Task: estimate the r2SCAN+rVV10 result for MgZn₂Te₃ [Cc, monoclinic].
Answer: formation enthalpy -0.68 eV per atom

Q: What does r2SCAN give for CaCu₂In₂ [C2/m, monoclinic]?
A: The modulus of rigidity is 18.7 GPa, the modulus of elasticity in tension is 51.0 GPa, the Poisson's ratio ν is 0.36, the mass per unit volume is 6.23 g cm⁻³, the bulk modulus −V(∂P/∂V) is 60.6 GPa and the universal anisotropy index A^U is 3.4.

Q: What does r2SCAN give for Ta₂Nb₄In₃C₃ [C2/c, monoclinic]?
A: The calculated band gap including spin-orbit coupling is 0.00 eV.

Task: estimate the r2SCAN result for dravite (NaMg₃Al₆Si₆O₁₈(BO₃)₃(OH)₄) (remark: signs depend on the cell's orientation).
Answer: electrooptic constant r33 -1.03 pm/V, electrooptic constant r22 -0.25 pm/V, electrooptic constant r13 -0.25 pm/V and electrooptic constant r51 0.08 pm/V

Q: What does r2SCAN+U give for Ba2V3F10 [C2/m]?
A: The stiffness coefficient c11 is 129 GPa, the stiffness coefficient c12 is 58.1 GPa, the stiffness coefficient c13 is 44.0 GPa, the stiffness coefficient c22 is 103 GPa, the stiffness coefficient c23 is 53.7 GPa and the stiffness coefficient c33 is 104 GPa.

Q: What does r2SCAN give for Zr₈In [I4/mmm, tetragonal]?
A: The real part of the dielectric function at 633 nm is -5.2 and the Im(ε) at 633 nm is 20.

Q: What does GFN1-xTB (tight binding) give for InAl₃As₄ [P3m1, trigonal]?
A: The V/N is 22.8 Å³/atom.

Q: What does PBEsol + SOC give for HfNb₁₅ [Pm-3m, cubic]?
A: The superconducting energy gap is 2.9 meV, the relative spread of the superconducting gap is 16 %, the London penetration depth λ_L is 42 nm, the coherence length is 14 nm, the electronic specific heat coefficient γ including electron-phonon enhancement is 140 mJ/(K² mol of formula units) and the Fermi-level density of states g(E_F) summed over spin is 1.48 per eV per atom.

Q: What does r2SCAN+U give for CrGeWO₆ [P4₂nm, tetragonal]?
A: The mean vibrational wavenumber of the Cr sublattice is 323 cm-1, the mean vibrational wavenumber of the Ge sublattice is 274 cm-1, the mean vibrational wavenumber of the W sublattice is 190 cm-1 and the mean vibrational wavenumber of the O sublattice is 506 cm-1.

Task: estimate the r2SCAN shifted to the HSE06 gap result for KZn(CO3)F [P-6c2].
Answer: refractive index at 589 nm (E ⊥ c) 1.61 and index of refraction for c-polarized light (589 nm) 1.49

Q: What does r2SCAN shifted to the HSE06 gap give for Mg₂Al₃CrS₈ [R-3m, rhombohedral]?
A: The static refractive index n(0) is 2.34, the high-frequency relative permittivity is 5.47, the n(589 nm) is 2.44, the long-wavelength birefringence is 0.062, the birefringence at 589 nm is 0.085 and the Abbe coefficient is 17.

Task: estimate the r2SCAN result for FeNi₂Al₄ [R-3m, rhombohedral] (remark: metallic, and in good metals electrons carry most of the heat).
Answer: K/G 1.51, longitudinal sound velocity v_L 7.16 km/s, speed of sound (transverse waves) 4.25 km/s, average speed of sound 4.70 km/s, θ_Debye 594 K and glass limit of κ_lat 1.6 W m-1 K-1

Task: estimate the PBEsol result for Sc4PAsBi2 [P2/m] (+3.6% shear strain between [010] and [001]) (remark: without LO-TO splitting).
Answer: highest Γ-point phonon frequency 304 cm-1

Task: estimate the r2SCAN result for ScZr2NiCu2Ga3 [Amm2].
Answer: copper electric field gradient (V_zz) 1.16 ×10²¹ V/m², EFG asymmetry (Cu) 0.56, Cu quadrupolar coupling constant C_Q (absolute value) 6.15 MHz and position of the highest-frequency peak in the copper NQR spectrum 3.23 MHz

Q: What does r2SCAN give for LiScSSe [P3m1, trigonal]?
A: The min. optical phonon freq. at Γ (imag. as negative) is 130.2 cm-1.

Task: estimate the r2SCAN+rVV10 with HSE06 band edges result for the cubic PbTe(100)/cubic CdTe(100) heterointerface.
Answer: ΔE_v (film relative to the substrate) 0.0806 eV and ΔE_c (film relative to the substrate) -0.825 eV
In experiments on the interface of PbTe with CdTe, the valence band offset is 0.135 eV (in size, (111) face, PbTe on CdTe(111)B, photoemission) and the conduction band offset is 1.145 eV (in size, (111) face, PbTe on CdTe(111)B, photoemission).

Task: estimate the r2SCAN result for Sc₃Co₂IrSn₃ [P-62m, hexagonal].
Answer: Sc 3d PDOS at E_F (states/eV/Sc atom) 0.46, Co 3d PDOS at E_F (states/eV/Co atom) 0.50, Ir 5d PDOS at E_F (states/eV/Ir atom) 0.26, Sn 5s PDOS at E_F (states/eV/Sn atom) 0.010 and Sn 5p PDOS at E_F (states/eV/Sn atom) 0.26

Q: What does r2SCAN+rVV10 give for KBiCuCl₆ [C2, monoclinic]?
A: The hull distance is 50 meV/atom, the cohesive energy per atom is 3.03 eV per atom, the mass per unit volume is 3.37 g cm⁻³ and the formation energy E_f calculated with spin–orbit coupling (SOC) is -1.259 eV per atom.

Q: What does r2SCAN give for Sn₃(PO₄)₂ [C2/c, monoclinic]?
A: The distance between the nearest phosphorus and oxygen atoms is 1.52 Å and the distance between the nearest tin and oxygen atoms is 2.14 Å.

Task: estimate the r2SCAN+U+rVV10 result for Co₂Sb₂O₅ [C2/c, monoclinic].
Answer: net spin moment 0.00 μB/atom

Q: What does HSE06 + SOC give for electrons in Sr2BiScO6 [P21/c]?
A: The peak τ-scaled power factor σS²/τ at 300 K is 9.2 ×10¹⁰ W/(m K² s), the peak τ-scaled power factor σS²/τ at 600 K is 28 ×10¹⁰ W/(m K² s) and the peak τ-scaled power factor σS²/τ at 900 K is 48 ×10¹⁰ W/(m K² s).

Task: estimate the r2SCAN+rVV10 shifted to the HSE06 gap result for (NO₂)TaF₆ [Cmmm, orthorhombic].
Answer: n (E ∥ a, λ = 589 nm) 1.48, index of refraction along b at a wavelength of 589 nm 1.73 and index of refraction for c-polarized light (589 nm) 1.50

Q: What does r2SCAN give for FeCo₄Ga₃ [P4/mmm, tetragonal] (remark: metallic, and in good metals electrons carry most of the heat)?
A: The K/G is 1.91, the longitudinal sound velocity v_L is 5.96 km/s, the speed of sound (transverse waves) is 3.31 km/s, the average speed of sound is 3.69 km/s, the θ_Debye is 484 K and the glass limit of κ_lat is 1.4 W m-1 K-1.

Q: What does r2SCAN+U give for Sm2Mn2O7 [Fd-3m] (remark: 4f levels left out)?
A: The calculated minimum vertical gap between the valence and conduction bands is 1.55 eV.

Q: What does optB88-vdW give for neutral interstitial N (Nᵢ) in SrPd₁₂ [Immm, orthorhombic] (26-atom supercell, Pd-rich conditions) (remark: doubtful: it includes the strain energy of another functional's geometry)?
A: The formation energy E_f is 0.89 eV.

Q: What does vdW-DF-C09 give for scheelite-type PbMoO₄?
A: The V/N is 14.7 Å³/atom.
In experiments on it, the volume is 14.88 Å³/atom (diffraction).

Q: What does r2SCAN give for Fe₂Ni₂Cu [C2/m, monoclinic]?
A: The C_abs/V of a small sphere in water (400–700 nm) is 15 μm²/μm³ and the C_abs/V of a small sphere in water (700–1350 nm) is 5.1 μm²/μm³.

Task: estimate the r2SCAN result for CuZr₂ [C2/m, monoclinic] (under 2.5 GPa).
Answer: min. optical phonon freq. at Γ (imag. as negative) 97.93 cm-1

Task: estimate the r2SCAN result for InAlO3 [Pnma].
Answer: √⟨u_a²⟩ of In at 298 K 0.057 Å, RMS atomic displacement (In, b axis, 298 K) 0.070 Å, √⟨u_c²⟩ of In at 298 K 0.059 Å, √⟨u_a²⟩ of Al at 298 K 0.057 Å, RMS atomic displacement (Al, b axis, 298 K) 0.059 Å and √⟨u_c²⟩ of Al at 298 K 0.057 Å

Q: What does r2SCAN+rVV10 with independent particles and HSE06's gap give for LiMg₆Ga₂AlTe₉ [P2/c, monoclinic]?
A: The spread of the absorption onset energy E_onset between polarisations is 1.13 eV, the high-frequency dielectric constant ε_∞ in the independent-particle approximation is 6.28, the photovoltaic efficiency limit for an absorber thickness of 500 nm is 23.6 % and the optical absorption coefficient α at 589 nm is 2.76 per μm.

Q: What does r2SCAN give for Ca₂CuF₈ [C2/m, monoclinic]?
A: The modulus of rigidity is 20.8 GPa, the modulus of elasticity in tension is 56.9 GPa, the Poisson's ratio ν is 0.37, the mass per unit volume is 3.47 g cm⁻³, the bulk modulus −V(∂P/∂V) is 71.1 GPa and the universal anisotropy index A^U is 15.

Q: What does r2SCAN+U shifted to the HSE06 gap give for ZnMoF5 [C2/c]?
A: The refractive index n for 589 nm light polarised at 9° to the c axis is 1.58, the n (λ = 589 nm, E nearly ⊥ bc) is 1.60 and the index of refraction along b at a wavelength of 589 nm is 1.60.